{"formula": "Y4Si3", "sg": "I-43d", "xc": "DFT (r2SCAN)", "number of electrons in occupied 4d states per Y atom": 2.0, "centroid of the occupied Y 4d PDOS (EF = 0) [eV]": -2.36, "number of electrons in occupied 3p states per Si atom": 3.2, "centroid of the occupied Si 3p PDOS (EF = 0) [eV]": -2.06}
{"formula": "orthorhombic SiS2", "sg": "Ibam", "case": "uniaxial strain ε = -1.5% along [100]", "xc": "r2SCAN+D3(BJ)", "remark": "without LO-TO splitting", "highest optical phonon frequency at Γ [cm^-1]": 627, "experiment": "unstrained SiS2 (bulk chain structure of edge-sharing tetrahedra, Ibam): highest zone-centre phonon = 630 cm⁻¹ (Raman)"}
{"formula": "inverse spinel NiGa2O4", "sg": "Imma", "case": "substitutional N impurity at the O site (next to 3 Ga and 1 Ni), 1-in-16 replacement", "xc": "PBEsol+DMFT", "remark": "not the ground state", "max. long-lived d moment (PM state) [Bohr magnetons]": 1.860, "maximum instantaneous local moment of a d shell [Bohr magnetons]": 1.897}
{"formula": "Co3Al2Si", "sg": "P-3m1", "xc": "MS1", "net magnetization [μB/atom]": 0.25}
{"formula": "Ba2CaB2N4", "sg": "C2/m", "xc": "r2SCAN+rVV10", "ΔHf [eV atom⁻¹]": -1.33}
{"formula": "In6WO12", "sg": "R-3", "case": "H at an interstitial site", "xc": "hybrid DFT (HSE06)", "remark": "further charges may be stable", "(1+/0) donor level above the valence band [eV]": 3.70, "donor ionization energy (1+/0) [eV]": 0.06}
{"formula": "NaCuCdS2", "sg": "P3m1", "case": "at 4.5 GPa", "xc": "hybrid DFT (HSE06)", "calculated bandgap energy [eV]": 1.47}
{"formula": "Ag2Al5", "sg": "R-3m", "xc": "DFT (r2SCAN)", "remark": "metallic, and in good metals electrons carry most of the heat", "electronic thermal conductivity LσT at 300 K (Wiedemann–Franz) [W/(m K)]": 100, "Pugh ratio (K/G)": 2.89, "longitudinal acoustic velocity [km/s]": 5.30, "transverse elastic wave velocity vt [km/s]": 2.58, "average sound velocity [km/s]": 2.90, "Debye temperature [K]": 340, "minimum lattice thermal conductivity [W/(m K)]": 0.91}
{"formula": "BaCuInSn2", "sg": "Imm2", "case": "lattice parameters set to BaPtInSn2 values", "xc": "DFT (r2SCAN)", "electron-phonon coupling parameter": 0.392, "300 K electron mean free path [nm]": 8.918}
{"formula": "Na2AgPaTe4", "sg": "P2/m", "xc": "r2SCAN+rVV10", "formation energy relative to the convex hull [meV atom⁻¹]": 64, "cohesive energy of the solid [eV atom⁻¹]": 3.63, "crystal density [g/cm3]": 6.19, "SOC-corrected formation energy [eV atom⁻¹]": -0.851}
{"formula": "Ba2YIrO6", "sg": "Fm-3m", "xc": "DFT (r2SCAN)", "Pugh ratio (K/G)": 1.97, "longitudinal acoustic velocity [km/s]": 5.87, "transverse elastic wave velocity vt [km/s]": 3.23, "average sound velocity [km/s]": 3.60, "Debye temperature [K]": 439, "minimum lattice thermal conductivity [W/(m K)]": 1.1}
{"formula": "Nb3GaC2", "sg": "P63/mmc", "xc": "DFT (r2SCAN)", "crystal density [g/cm3]": 7.724, "mean NN distance [Å]": 2.299, "length of lattice vector a [Å]": 3.126, "c-axis length [Å]": 18.92, "average Nb-site bond length (first coordination sphere) [Å]": 2.209}
{"formula": "C20H14O2", "sg": "P-1", "case": "C monovacancy, site multiplicity 2, Wyckoff letter i, coordinates 0.25, 0.27, 0.47", "xc": "r2SCAN+rVV10 with HSE06 band edges", "ZPL energy for electron capture by the +1 charge state [eV]": 3.32, "relaxation energy for electron capture in charge state +1 [eV]": 0.15, "⟨ħω⟩ (e⁻ capture, initial q = +1) [meV]": 111, "lower bound on the electron–phonon coupling strength (Huang–Rhys S) for electron capture at defect charge +1": 1.4, "classical electron capture barrier ΔEb (initial charge +1) [eV]": 16.68, "emission maximum assuming radiative electron capture by a center of charge +1 [eV]": 3.17}
{"formula": "C15 LuFe2", "sg": "Fd-3m", "case": "(100) surface, ending in Lu over 2 Fe", "xc": "DFT (r2SCAN)", "WF [eV]": 3.05}
{"formula": "C9H16N2O4S", "sg": "P21", "xc": "r2SCAN+rVV10", "hole mass along the a-axis [mₑ]": 4.1, "mh* along b [mₑ]": 11}
{"formula": "MgP2O6", "sg": "C2/c", "case": "C on O's site, site 8f at 0.08 0.11 0.15, in the growth that favours it most", "xc": "r2SCAN with HSE06 band edges", "defect formation energy ΔHD,q (q = +2, EF = EV) [eV]": 0.25, "defect formation energy ΔHD,q (q = +1, EF = EV) [eV]": 1.78, "defect formation energy ΔHD,q (q = 0, EF = EV) [eV]": 3.79, "defect formation energy ΔHD,q (q = -1, EF = EV) [eV]": 7.83, "defect formation energy ΔHD,q (q = -2, EF = EV) [eV]": 13.54}